Nd2P3H5O10 (P21/c, Z = 4, diffraction) | measured | conventional cell volume 944.1 Å³
LiNd2Si2 (P4/mbm, 10 atoms per cell, X-ray diffraction) | measured | conventional cell volume 230.4 Å³
TiTeAs (Immm, Z = 4, 153 K) | measured | conventional cell volume 239.9 Å³
Hf5GaSb3 (hexagonal, P63/mcm, 18 atoms per cell) | measured | conventional cell volume 355.7 Å³
PtSi (Pnma, 8 atoms per cell, powder, X-ray diffraction) | measured | conventional cell volume 120.2 Å³
GaMo4Se8 (F-43m, Z = 4, 300 K, diffraction) | measured | conventional cell volume 1054 Å³
Gd5Pb3 (P63/mcm, Z = 2, powder diffraction) | measured | conventional cell volume 475.5 Å³
CuH4C4N2Cl2 (C2/m, 26 atoms per cell, 295 K, diffraction) | measured | conventional cell volume 305.5 Å³
Y3Ga5O12 (Ia-3d, 160 atoms per cell, diffraction) | measured | conventional cell volume 1849 Å³
MgGaAu (P-62m, 9 atoms per cell, 296 K, X-ray diffraction) | measured | conventional cell volume 158.6 Å³
C5H13O5N3 (P21, 52 atoms per cell, 293 K, diffraction) | measured | conventional cell volume 442.7 Å³
H3C5I2N (Fmm2, 44 atoms per cell, 148 K, diffraction) | measured | conventional cell volume 717.1 Å³
CeAl20Cr2 (Fd-3m, 184 atoms per cell, 298 K, diffraction) | measured | conventional cell volume 3043 Å³
CdAgF4 (KBrF4 type, I4/mcm, 24 atoms per cell) | measured | conventional cell volume 317.6 Å³
Pt (fcc, Fm-3m, 4 atoms per cell) | measured | conventional cell volume 60.42 Å³
H6C4SN2O (P212121, Z = 4, 293 K, diffraction) | measured | conventional cell volume 598.9 Å³
Er2Pd2Pb (P4/mbm, Z = 2, diffraction) | measured | conventional cell volume 215.2 Å³
Sn (I41/amd, 4 atoms per cell) | measured | conventional cell volume 108.2 Å³
Mn(BiTe2)2 (R-3m, hexagonal axes, 21 atoms per cell, single crystal, single-crystal X-ray diffraction) | measured | conventional cell volume 663.8 Å³
PbO (P4/nmm, 4 atoms per cell, 78 K, diffraction) | measured | conventional cell volume 78.52 Å³
LaGa2 (AlB2 type, P6/mmm, Z = 1) | measured | conventional cell volume 71.37 Å³
SrFBiS2 (tetragonal LaOBiS2-type, P4/nmm, Z = 2, powder XRD) | measured | conventional cell volume 230.1 Å³
Hf3Ge2 (U3Si2 type, P4/mbm, Z = 2) | measured | conventional cell volume 185.4 Å³
V2Ni3O8 (Cmce, Z = 4, 299 K, diffraction) | measured | conventional cell volume 556.5 Å³